Computed values

DFT-r2SCAN gives tetragonal Y₂IrPtC (space group P4/mmm) an optical absorption per unit volume of a small spherical particle in water between 400 and 700 nm of 20 μm²/μm³ and an optical absorption per unit volume of a small spherical particle in water between 700 and 1350 nm of 7.6 μm²/μm³.
DFT-r2SCAN gives an orthorhombic CaPdPt₂O₆(021) slab (space group Cmmm) (outermost layer 2 O, subsurface O) an energy of the lowest unoccupied surface state below the CBM of 0.35 eV and a mean in-plane tensile surface stress of 0.9 N/m.
DFT-HSE06 gives C in place of Ge or Si at the interface of NiSi0.5Ge0.5(10-1) on Si0.5Ge0.5(111) (1.88×10¹⁴ per cm²) (remark: another sort of site lies lower; a nearly equal site gives another shift; this method puts another site lower; an idealized interface; the same calculation in r2SCAN failed its lab check) an E(solute at interface) − E(solute in bulk Si₀.₅Ge₀.₅) of -0.34 eV, an E(solute at interface) − E(solute in bulk NiSi₀.₅Ge₀.₅) of -1.81 eV, a site-energy difference ΔE (NiSi₀.₅Ge₀.₅ interior − Si₀.₅Ge₀.₅ interior) of 1.47 eV and a ΔSBH for electrons (doped − undoped) of 0.20 eV.
DFT-r2SCAN predicts that monoclinic KCeAlS₄ (space group P2₁/m) has a r2SCAN band gap without spin-orbit coupling of 0.54 eV.
DFT-r2SCAN gives orthorhombic Ga₂Al₂As₂O₉ (space group Pbam) an As 4s orbital occupancy per atom of 1.4, a VBM-referenced center of mass of the occupied As 4s partial DOS of -6.93 eV, an As 4p orbital occupancy per atom of 1.7, a VBM-referenced center of mass of the occupied As 4p partial DOS of -3.83 eV, an O 2p orbital occupancy per atom of 5.0 and a VBM-referenced center of mass of the occupied O 2p partial DOS of -3.14 eV.
DFT-r2SCAN predicts that tetragonal BaSc₄In₅ (space group P4/mmm) has an Im ε_inter at ħω = 3 eV of 12 and an Im ε_inter at ħω = 5 eV of 9.9.
DFT-PBEsol predicts that alpha-quartz SiO₂ has a volume per atom of 12.9 Å^3/atom. In the lab, SiO2 (P3221) shows a volume of 12.56 Å³/atom (diffraction).
DFT-PBEsol gives cubic Mg₂NiZn (space group Fm3̄m) a lowest q = 0 optical phonon frequency ν_opt (minus sign if imaginary) of 100.3 cm⁻¹.
DFT-r2SCAN gives orthorhombic Ti₃Rh₅ (space group Pbam) a bulk modulus K of 225 GPa.
PBEsol0 predicts that triclinic LaYO₄ (space group P1) (+4.5% isotropic strain within the (010) plane) has a volume per atom of 14.5 Å^3/atom.
DFT-r2SCAN predicts that tetragonal HfTiZn₂ (space group P4/mmm) (remark: metallic, and in good metals electrons carry most of the heat) has a Pugh ratio (K/G) of 2.16, a longitudinal wave velocity of 4.73 km/s, a shear-wave speed cs of 2.53 km/s, a mean sound velocity vm of 2.83 km/s, a θD of 331 K and a glass limit of κ_lat of 0.84 W/m·K.
DFT-r2SCAN gives a tetragonal SnP₂(001) slab (space group P4̄2₁m) a surface ionization potential of 5.65 eV.
GW (G₀W₀@r2SCAN) gives orthorhombic BaCrO₄ (space group Pnma) a computed min. direct gap of 5.39 eV, a spectral weight of the quasiparticle peak at the VBM of 0.74, a quasiparticle weight at the conduction band minimum of 0.75, a computed Eg (with SOC) of 5.35 eV and a computed SOC-corrected minimum direct gap of 5.39 eV. When it is measured, the band gap is 2.6 eV and the band gap is 2.63 eV (powder, UV-visible diffuse reflectance).
DFT-r2SCAN predicts that hexagonal TaN (space group P6̄m2) has a ΔHf of -1.33 eV per atom. Measurements on TaN (hexagonal) find a formation enthalpy of -251 kJ/mol (298 K).
DFT-r2SCAN gives orthorhombic LiMnAsO (space group Pmma) a cell parameter a of 5.674 angstrom, a b of 3.161 angstrom, a unit-cell edge length c of 6.353 angstrom, a mass per unit volume of 4.454 g cm⁻³ and a mean nearest-neighbour (NN) spacing of 2.046 angstrom.
r2SCAN+rVV10 gives a zinc-blende AlSb (110)/scheelite-type HfGeO₄ (112) junction a work of separation W_sep of 1.58 J m-2, a shortest interatomic distance across the interface of 1.75 angstrom and a dipole potential step across the interface of -0.59 eV.